First-principles data

Within r2SCAN with HSE06 band edges, V_Ga in hexagonal AgCuGa2O4 (P-6m2) (remark: further charges may be stable) is found to have a triple acceptor level (2-/3-) above E_v of 0.66 eV and a triple acceptor level (2-/3-) below E_c of 0.99 eV.
Within r2SCAN0, rhombohedral Ag5IO6 (pentasilver orthoperiodate) (R-3c) is found to have a volume of 13.5 Å^3/atom. Experiment gives it a volume of 13.63 Å³/atom (diffraction).
Within r2SCAN+rVV10, orthorhombic BaPtBi (Imma) is found to have a Ba 5d PDOS at E_F (states/eV/Ba atom) of 0.23, a Pt 5d PDOS at E_F (states/eV/Pt atom) of 0.24, a Bi 6s PDOS at E_F (states/eV/Bi atom) of 0.024 and a Bi 6p PDOS at E_F (states/eV/Bi atom) of 0.65.
Within r2SCAN, trigonal Fe5Co6Al (P-3m1) is found to have a magnetic moment per atom of 2.07 μB per atom.
tetragonal CaFeP (P4/nmm) was studied in r2SCAN+rVV10, where its ε_2^inter(0.5 eV) equals 12, its ε_2^inter(0.75 eV) equals 8.6, its ε_2^inter(1 eV) equals 8.4, its ε_2^inter(1.25 eV) equals 12, its ε_2^inter(1.5 eV) equals 14 and its ε_2^inter(2 eV) equals 15.
the tantalum nitride (100)–tin disulfide monolayer interface was studied in r2SCAN+rVV10 (remark: the sheet didn't stay whole), where its equilibrium interlayer distance d_eq equals 2.35 Å and its WF of the contact equals 3.13 eV.
Within r2SCAN+rVV10, Im-3m W(100) on P2/c InNbO4(010) (remark: this method failed a lab check: work of separation) is found to have a work of separation per unit area of 2.94 J/m².
tetragonal PtAg8 (I4/mmm) was studied in MACE-MPA-0 (machine-learned potential) (remark: without LO-TO splitting), where its top zone-centre optical mode equals 141 cm^-1.
tetragonal RhIn2 (I4/mcm) was studied in MACE-MPA-0 (machine-learned potential), where its ΔH_f equals -0.36 eV/atom.
The (20-3) facet of monoclinic SnC2O4 (tin oxalate) (C2/c) (top layer O, then C, from the bulk band edges) was studied in r2SCAN+rVV10, where its surface ionization potential (IP) equals 6.55 eV.
Within PET-OMat-S (machine-learned potential), AuGeBi (P3m1) (remark: doubtful: it relaxed to a cell whose proportions differ from the given one's by over 8%) is found to have a lowest zone-centre optic mode frequency (negative when imaginary) of 64.69 cm^-1.
tetragonal Nb4Co5As5 (I-4) was studied in r2SCAN, where its total (electronic + ionic) dielectric constant equals 27.7.
Within r2SCAN+rVV10, tetragonal CaHI (calcium hydride iodide) (P4/nmm) (at 600 kelvin) is found to have an ω at 50% κ_ph accumulation (100 nm grains) of 47 cm^-1 and an ω at 90% κ_ph accumulation (100 nm grains) of 159 cm^-1.
cubic CoHfF6 (Fm-3m) was studied in PBEsol+DMFT, where its largest long-lived d-shell local moment in the paramagnetic state equals 2.923 μB and its largest instantaneous d-shell magnetic moment equals 2.937 μB.
orthorhombic Mg14ZrAl (Amm2) was studied in r2SCAN, where its R(450 nm) equals 78 %, its R(550 nm) equals 78 %, its R(633 nm) equals 79 % and its R(650 nm) equals 79 %.
Within r2SCAN, Mg2Pd5Pt (Pbam) is found to have a ΔH_f of -0.49 eV/atom.
V_La-V_O in A-lanthanum sesquioxide was studied in r2SCAN, where its double acceptor level (-/2-) above E_v equals 3.62 eV and its triple acceptor level (2-/3-) above E_v equals 4.32 eV.
Within PBEsol, the (100) facet of orthorhombic SrO3 (Aea2) (d_slab = 11.7 Å) is found to have a γ_surf of 0.50 J/m².
orthorhombic Mn2Fe2Ir2AlB2 (Cmmm) was studied in r2SCAN, where its volume equals 11.2 Å^3/atom.
Within r2SCAN, cubic Sc2Ir6B (Fm-3m) is found to have an a-axis lattice constant of 8.011 Å, a theoretical density of 16.20 g/cc, a ⟨d_NN⟩ of 2.243 Å and an average distance between Sc and its 12 nearest neighbours of 2.833 Å. Experiment gives Sc2Ir6B (Fm-3m) a = 7.965 Å (298 K).
InGaGeF6 (P3m1) was studied in r2SCAN+rVV10, where its E(VB) − E(VB−1) equals 1.65 eV.
tetragonal Sc5Ag4Au (P4/mmm) was studied in r2SCAN, where its R(450 nm) equals 37 %, its R(550 nm) equals 30 %, its R(633 nm) equals 44 % and its R(650 nm) equals 47 %.
Within PBEsol+DMFT, trigonal MnV3Se8 (P-3m1) is found to have a largest long-lived d-shell local moment in the paramagnetic state of 3.042 μB and a largest instantaneous d-shell magnetic moment of 3.298 μB.
Mg2Zr2Zn15 (R-3m) was studied in r2SCAN, where its absolute value of eQV_zz/h at the zirconium nucleus equals 4.22 MHz and its highest zero-field quadrupole resonance frequency of the Zr nuclei equals 1.27 MHz.
trigonal TaNbCSe2 (P3m1) was studied in BEEF-vdW, where its lowest zone-centre optic mode frequency (negative when imaginary) equals 101.9 cm^-1.
orthorhombic Li3CdSi (Cmcm) was studied in r2SCAN, where its plasma frequency equals 4.09 eV, its RMS Fermi velocity equals 7.56 ×10⁵ m/s, its interconnect figure of merit ρλ equals 23.7 ×10⁻¹⁶ Ω m², its lowest Drude plasma frequency equals 3.41 eV, its maximum plasma frequency equals 4.39 eV and its resistivity scaling figure of merit ρλ for the best axis equals 21.3 ×10⁻¹⁶ Ω m².
Within r2SCAN+rVV10, CsGdHgSe3 (Cmcm) (at 300 K) is found to have a percentage ratio of third-order to harmonic forces under classical thermal sampling of 23, a percent 4-phonon contribution to τ⁻¹ of heat-carrying phonons of 15 and a Wigner coherence term as a percentage of total κ_L of 8.
A neutral In vacancy in AgInS2 (Pna21) (In-rich) was studied in r2SCAN, where its ΔE_f equals 4.55 eV.
Within r2SCAN, Ca2NdRuO6 (Pc) is found to have a theoretical density of 5.38 g/cc and an E_hull (compound itself excluded from the hull) of -17 meV atom⁻¹.
Within r2SCAN+rVV10 with HSE06 band edges, potassium hydride (100)/K2MgH4(001) is found to have a band offset VBM(KH) − VBM(K2MgH4) of -0.468 eV and a band offset CBM(KH) − CBM(K2MgH4) of -0.565 eV.
Ca2MnVO7 (Cm) was studied in r2SCAN+U and HSE06 (remark: signs depend on the cell's orientation), where its piezoelectric coefficient e31 equals -0.06 C/m2, its piezoelectric coefficient e32 equals 0.04 C/m2, its piezoelectric coefficient e33 equals 0.02 C/m2 and its piezoelectric coefficient e35 equals -0.03 C/m2.
Within r2SCAN, trigonal CaNb2O6 (calcium metaniobate) (P-31m) is found to have a B_0 of 113 GPa.